Simulation summary

formula & symmetry & case & experimental value & functional & result \\
\hline
AuCu I & - & - & AuCu (phase not stated): standard entropy 19.1 cal/(mol K) (298.15 K); Cu0.5Au0.5 (alloy, Fm-3m): heat capacity 24.66 J/(mol K) (298.15 K, isothermal calorimetry); AuCu (ordered, face-centred tetragonal, P4/mmm): linear thermal expansion coefficient 13.3 10⁻⁶/K (293 K) & PET-OMAD-S (machine-learned potential) & minimum optical phonon frequency ω$_{min}$ at the Γ point (imaginary modes negative) 145.4 cm^-1; linear CTE α$_{avg}$ (300 K) 16.97 ×10⁻⁶ K⁻¹; Grüneisen parameter at 300 K 2.774; C$_{p}$(300 K) 50.32 J/(mol K); third-law entropy at 298.15 K 81.38 J/(mol K) \\
cubic magnesium germanide (Mg2Ge) & - & - & linear thermal expansion coefficient 15 10⁻⁶/K (300 K), Grüneisen parameter 1.46 (polycrystal, 295 K, macroscopic value from thermal expansion and calorimetry), heat capacity 16.62 cal/(mol K) (298 K), standard entropy 20.67 cal/(mol K) (298 K) & DFT (PBEsol) & minimum optical phonon frequency ω$_{min}$ at the Γ point (imaginary modes negative) 217.4 cm^-1; linear CTE α$_{avg}$ (300 K) 15.43 ×10⁻⁶ K⁻¹; Grüneisen parameter at 300 K 1.377; C$_{p}$(300 K) 70.65 J/(mol K); third-law entropy at 298.15 K 88.86 J/(mol K) \\
wurtzite cadmium selenide (CdSe) & - & - & linear thermal expansion coefficient 3.8 10⁻⁶/K (300 K), linear thermal expansion coefficient 4.13 10⁻⁶/K (in the basal plane, 300 K, handbook value), linear thermal expansion coefficient 2.8 10⁻⁶/K (hexagonal, single crystal, along c), heat capacity 49.6 J/(mol K) (wurtzite, 298 K) & PET-OMAD-S (machine-learned potential) & minimum optical phonon frequency ω$_{min}$ at the Γ point (imaginary modes negative) 31.77 cm^-1; linear CTE α$_{avg}$ (300 K) 4.116 ×10⁻⁶ K⁻¹; basal-plane linear expansion coefficient α$_{⊥}$ at 300 K 3.128 ×10⁻⁶ K⁻¹; linear expansion coefficient α$_{∥c}$ at 300 K 6.093 ×10⁻⁶ K⁻¹; Grüneisen parameter at 300 K 0.445; C$_{p}$(300 K) 48.24 J/(mol K) \\
α-calcium fluoride (CaF2) & - & - & linear thermal expansion coefficient 18.7 10⁻⁶/K, Grüneisen parameter 1.7 (fluorite), heat capacity 68.7 J/(mol K) (fluorite, 298 K), standard entropy 68.87 J/(mol K) (fluorite, 298 K) & DFT (PBEsol) & minimum optical phonon frequency ω$_{min}$ at the Γ point (imaginary modes negative) 250.2 cm^-1; linear CTE α$_{avg}$ (300 K) 19.01 ×10⁻⁶ K⁻¹; Grüneisen parameter at 300 K 1.809; C$_{p}$(300 K) 67.77 J/(mol K); third-law entropy at 298.15 K 69.63 J/(mol K) \\
3R-copper gallium oxide (CuGaO2) & - & pressurized to 5 GPa & - & PET-OMAD-S (machine-learned potential) & minimum optical phonon frequency ω$_{min}$ at the Γ point (imaginary modes negative) 119.0 cm^-1; linear CTE α$_{avg}$ (300 K) 5.790 ×10⁻⁶ K⁻¹; basal-plane linear expansion coefficient α$_{⊥}$ at 300 K 8.836 ×10⁻⁶ K⁻¹; linear expansion coefficient α$_{∥c}$ at 300 K -0.301 ×10⁻⁶ K⁻¹; Grüneisen parameter at 300 K 1.009; C$_{p}$(300 K) 77.04 J/(mol K) \\
rutile germanium dioxide (GeO2) & - & - & linear thermal expansion coefficient 4.51 10⁻⁶/K (tetragonal, 300 K, directional average), linear thermal expansion coefficient 7.01 10⁻⁶/K (tetragonal, in the basal plane, 300 K), linear thermal expansion coefficient 1.7 10⁻⁶/K (rutile, along c, 298 K), Grüneisen parameter 1.166 (rutile, 293 K, thermal, from Hill average bulk modulus, ultrasonic pulse), heat capacity 50.166 J/(mol K) (crII, 298.15 K) & DFT (PBEsol) & minimum optical phonon frequency ω$_{min}$ at the Γ point (imaginary modes negative) 150.8 cm^-1; linear CTE α$_{avg}$ (300 K) 5.478 ×10⁻⁶ K⁻¹; basal-plane linear expansion coefficient α$_{⊥}$ at 300 K 6.907 ×10⁻⁶ K⁻¹; linear expansion coefficient α$_{∥c}$ at 300 K 2.621 ×10⁻⁶ K⁻¹; Grüneisen parameter at 300 K 1.199; C$_{p}$(300 K) 52.35 J/(mol K) \\
calcium molybdate (CaMoO4) & I4$_{1}$/amd, no. 141 & - & CaMoO4 (I41/a): Grüneisen parameter 0.884 (293 K, Hill average from single-crystal elastic constants), heat capacity 114.3 J/(mol K) (298.15 K, low-temperature calorimetry), standard entropy 122.6 J/(mol K) (298.15 K, evaluated compilation); CaMoO4 (scheelite, I41/a): linear thermal expansion coefficient 15.9 10⁻⁶/K (polycrystal, 298 to 1123 K, dilatometry) & DFT (PBEsol) & minimum optical phonon frequency ω$_{min}$ at the Γ point (imaginary modes negative) 69.53 cm^-1; linear CTE α$_{avg}$ (300 K) 7.947 ×10⁻⁶ K⁻¹; Grüneisen parameter at 300 K 0.864; C$_{p}$(300 K) 115.26 J/(mol K); third-law entropy at 298.15 K 135.96 J/(mol K) \\
β-lithium aluminide (LiAl) & Fd$\bar{3}$m, no. 227 & - & standard entropy 46.9 J/(mol K) (298 K) & PET-OMAD-S (machine-learned potential) & minimum optical phonon frequency ω$_{min}$ at the Γ point (imaginary modes negative) 270.4 cm^-1; linear CTE α$_{avg}$ (300 K) 22.25 ×10⁻⁶ K⁻¹; Grüneisen parameter at 300 K 1.367; C$_{p}$(300 K) 44.74 J/(mol K); third-law entropy at 298.15 K 46.28 J/(mol K) \\